Computed values

Within HSE06, 4H-stannic selenide is found to have an ε_inf of 8.65, a refractive index of 2.94, an optical birefringence of 0.458, a below-bandgap Fresnel reflectance of 0.243 and an α_el of 13.5 Å³ per formula unit. In the lab, SnSe2 (CdI2 type, P-3m1) shows a size of the birefringence of 0.38 (single crystal, at 1000 nm). In the lab, SnSe2 (P-3m1) shows an electronic permittivity of 9.4 (along c) and a refractive index of 3.26 (at 589 nm, middle principal value).
barium titanium iridium oxide (Ba4TiIrO8) [Cmmm] was studied in PBEsol+U (remark: has imaginary modes), where its ε_inf equals 6.00, its refractive index equals 2.45, its optical birefringence equals 0.120, its below-bandgap Fresnel reflectance equals 0.177, its α_el equals 31.3 Å³ per formula unit and its highest LO frequency of the IR-active modes equals 649 cm⁻¹.
LiAlB2O5 [C2/c] was studied in HSE06, where its ε_inf equals 2.30, its refractive index equals 1.52, its optical birefringence equals 0.070, its below-bandgap Fresnel reflectance equals 0.042 and its α_el equals 7.26 Å³ per formula unit.
Within r²SCAN and r²SCAN+rVV10, Sr4SnTe5 [I4/mmm] (remark: has imaginary modes) is found to have an ε_inf of 9.21, a refractive index of 3.03, an optical birefringence of 0.656, a below-bandgap Fresnel reflectance of 0.254, an α_el of 63.1 Å³ per formula unit and a highest LO frequency of the IR-active modes of 164 cm⁻¹.
Within r2SCAN, magnesium diselenite [Pbcn] is found to have an ε_inf of 3.47, an ionic contribution to the dielectric constant of 5.26, a refractive index of 1.86, an optical birefringence of 0.029, a below-bandgap Fresnel reflectance of 0.091 and an α_el of 11.6 Å³ per formula unit.
C5H10ErNO8 [P2_1] was studied in r²SCAN and r²SCAN+rVV10, where its ε_inf equals 2.62, its ionic contribution to the dielectric constant equals 3.55, its refractive index equals 1.62, its optical birefringence equals 0.038, its below-bandgap Fresnel reflectance equals 0.056 and its α_el equals 18.4 Å³ per formula unit.
Within HSE06, K3Sn(HF2)F6 [C2/c] is found to have an ε_inf of 1.87, a refractive index of 1.37, an optical birefringence of 0.018, a below-bandgap Fresnel reflectance of 0.024 and an α_el of 11.2 Å³ per formula unit.
Within BLYP, α-lithium iodate is found to have an ε_inf of 3.40. Measurements on LiIO3 (P63) find an electronic permittivity of 3.06 (along c, measured optical dielectric tensor).
Ba2Ca2As2O [I4/mmm] was studied in r²SCAN and r²SCAN+rVV10, where its ε_inf equals 7.45, its ionic contribution to the dielectric constant equals 12.9, its refractive index equals 2.73, its optical birefringence equals 0.260, its below-bandgap Fresnel reflectance equals 0.215 and its α_el equals 30.3 Å³ per formula unit.
Ba2Mg3H10 [C2/m] was studied in r2SCAN, where its ε_inf equals 4.07, its ionic contribution to the dielectric constant equals 9.39, its refractive index equals 2.02, its optical birefringence equals 0.023, its below-bandgap Fresnel reflectance equals 0.114 and its α_el equals 23.0 Å³ per formula unit.
Within HSE06, barium hexafluoroarsenate [P1] is found to have an ε_inf of 2.00, a refractive index of 1.42, an optical birefringence of 0.012, a below-bandgap Fresnel reflectance of 0.030 and an α_el of 12.6 Å³ per formula unit.
Within HSE06, Sr3AsP [P2_1/c] is found to have an ε_inf of 7.16, a refractive index of 2.68, an optical birefringence of 0.024, a below-bandgap Fresnel reflectance of 0.208 and an α_el of 25.2 Å³ per formula unit.
Within HSE06, CaZrGe2O7 [C2] is found to have an ε_inf of 3.25, a refractive index of 1.80, an optical birefringence of 0.030, a below-bandgap Fresnel reflectance of 0.082 and an α_el of 15.1 Å³ per formula unit.
silver vanadium oxide (AgV4O10) [P1] was studied in HSE06, where its ε_inf equals 5.22, its refractive index equals 2.29, its optical birefringence equals 0.465, its below-bandgap Fresnel reflectance equals 0.153 and its α_el equals 26.2 Å³ per formula unit.
BaZn3(CO3)4 [R32] was studied in r2SCAN (remark: has imaginary modes), where its ε_inf equals 3.06, its refractive index equals 1.75, its optical birefringence equals 0.187, its below-bandgap Fresnel reflectance equals 0.074, its α_el equals 21.3 Å³ per formula unit and its highest LO frequency of the IR-active modes equals 1608 cm⁻¹.
ZnSc2GeO6 [R3] was studied in r2SCAN, where its ε_inf equals 4.28, its ionic contribution to the dielectric constant equals 13.8, its refractive index equals 2.07, its optical birefringence equals 0.046, its below-bandgap Fresnel reflectance equals 0.121 and its α_el equals 13.4 Å³ per formula unit.
Within r2SCAN, Sr2Zn3As2O2 [I4/mmm] is found to have an ε_inf of 8.09, an ionic contribution to the dielectric constant of 14.6, a refractive index of 2.84, an optical birefringence of 0.230, a below-bandgap Fresnel reflectance of 0.230 and an α_el of 26.5 Å³ per formula unit.
barium yttrium sulfide (BaY2S4) [Pnma] was studied in HSEsol, where its ε_inf equals 5.40, its lowest Γ-point optical vibrational wavenumber equals 51 cm⁻¹ and its maximum phonon frequency ω_max at Γ (with NAC) equals 353 cm⁻¹.
Within r²SCAN and r²SCAN+rVV10, silver vanadium sulfide (Ag3VS4) [P-43m] is found to have an ε_inf of 5.48, an ionic contribution to the dielectric constant of 0.47, a refractive index of 2.34, an optical birefringence of 0.000, a below-bandgap Fresnel reflectance of 0.161 and an α_el of 29.7 Å³ per formula unit.
BaY2ZnO5 [Pnma] was studied in PBE, where its ε_inf equals 4.54.
LiBa2B5O10 [P2_1/m] was studied in HSE06, where its ε_inf equals 2.73, its refractive index equals 1.65, its optical birefringence equals 0.035, its below-bandgap Fresnel reflectance equals 0.061 and its α_el equals 18.3 Å³ per formula unit.
Within HSE06, barium niobium oxide (Ba4Nb2O9) [P-3m1] is found to have an ε_inf of 3.84, a refractive index of 1.96, an optical birefringence of 0.112, a below-bandgap Fresnel reflectance of 0.105 and an α_el of 29.5 Å³ per formula unit.
Within HSE06, silver indium gallium sulfide (Ag2InGaS4) [I-4] is found to have an ε_inf of 5.78, a refractive index of 2.40, an optical birefringence of 0.030, a below-bandgap Fresnel reflectance of 0.170 and an α_el of 27.0 Å³ per formula unit.
C4H8ClLiO2 [P212121] was studied in r²SCAN and r²SCAN+rVV10, where its ε_inf equals 2.39, its ionic contribution to the dielectric constant equals 1.04, its refractive index equals 1.54, its optical birefringence equals 0.027, its below-bandgap Fresnel reflectance equals 0.046 and its α_el equals 11.3 Å³ per formula unit.